Calculations on tetragonal Fe2Au2Sr3O5Se2 (No. 139) with TASK yield a theoretical E_g of 0.00 eV.
With r²SCAN, we obtain for monoclinic YCN2F (No. 11) a √⟨u_a²⟩ of N at 298 K of 0.070 angstrom, a b-axis RMS displacement of N at 298 K of 0.093 angstrom, a u_rms,∥c(N, 298 K) of 0.099 angstrom, a √⟨u_a²⟩ of F at 298 K of 0.096 angstrom, a b-axis RMS displacement of F at 298 K of 0.092 angstrom and a u_rms,∥c(F, 298 K) of 0.085 angstrom.
Calculations on conduction electrons in tetragonal Li2B4O7 (No. 110) with HSE06 + SOC yield a thermopower S with 1e+18 carriers/cm³ at 600 K of -533 uV/K, a thermopower S with 1e+19 carriers/cm³ at 600 K of -337 uV/K, a thermopower S with 1e+20 carriers/cm³ at 600 K of -154 uV/K and a thermopower S with 1e+21 carriers/cm³ at 600 K of -42 uV/K.
Calculations on In0.3125Ga0.6875P0.4375Sb0.5625/Zn0.375Cd0.625Se on InP(110) with HSE06 + SOC (remark: this method failed a lab check: barrier for electrons) yield a CBM of Zn0.375Cd0.625Se relative to In0.3125Ga0.6875P0.4375Sb0.5625 of -0.464 eV.
Calculations on tetragonal intermetallic Ru4CuGa5 (No. 123) with r²SCAN yield a net magnetization of 0.03 μB/atom.
With r2SCAN+rVV10, we obtain for monoclinic indium zirconium bromide (In2ZrBr6) (No. 14) an energy above hull (E_hull) of 0.0 meV atom⁻¹, a crystal binding energy relative to isolated atoms of 3.48 eV/atom and a theoretical density of 4.63 g/cm^3.
Calculations on rhombohedral LiK2AsBr6 (No. 148) with r2SCAN+rVV10 yield an average Bader volume of K of 22.7 Å³, an average Bader volume of Li of 3.9 Å³, an average Bader volume of As of 15.5 Å³ and an average Bader volume of Br of 37.5 Å³.
Calculations on monoclinic Ta2La2O7F2 (No. 12) with r²SCAN yield a phonon cutoff frequency of 964 1/cm, a highest zone-centre LO frequency of 964 1/cm, a ⟨ω_ph⟩ of 319 1/cm, a Debye temperature from the first moment of the phonon density of states of 612 K, a largest phonon band gap of 16 1/cm and a vibrational energy at 0 K of 59.3 meV atom⁻¹.
Calculations on monoclinic VRb2I4Cl2 (No. 12) with HSE06 yield a theoretical E_g of 1.13 eV.
Calculations on cubic lithium oxide (Li2O) (No. 225) (+6.75% shear, axes [001] and [110]) with GGA-PBEsol yield a lowest zone-center optical phonon frequency (negative if imaginary) of 386.9 1/cm, a direction-averaged optical dielectric constant of 2.950 and a directionally averaged long-wavelength refractive index of 1.718. Experiment gives unstrained Li2O (Fm-3m) an electronic permittivity of 2.68 (infrared reflectivity) and a refractive index of 1.644 (at 589 nm, handbook value).
Calculations on triclinic C4P2F12 (No. 2) with HSE06 yield a theoretical minimum direct band gap of 5.28 eV.
With r²SCAN, we obtain for orthorhombic LiSi2N3 (No. 36) a net magnetization of 0.00 μB/atom.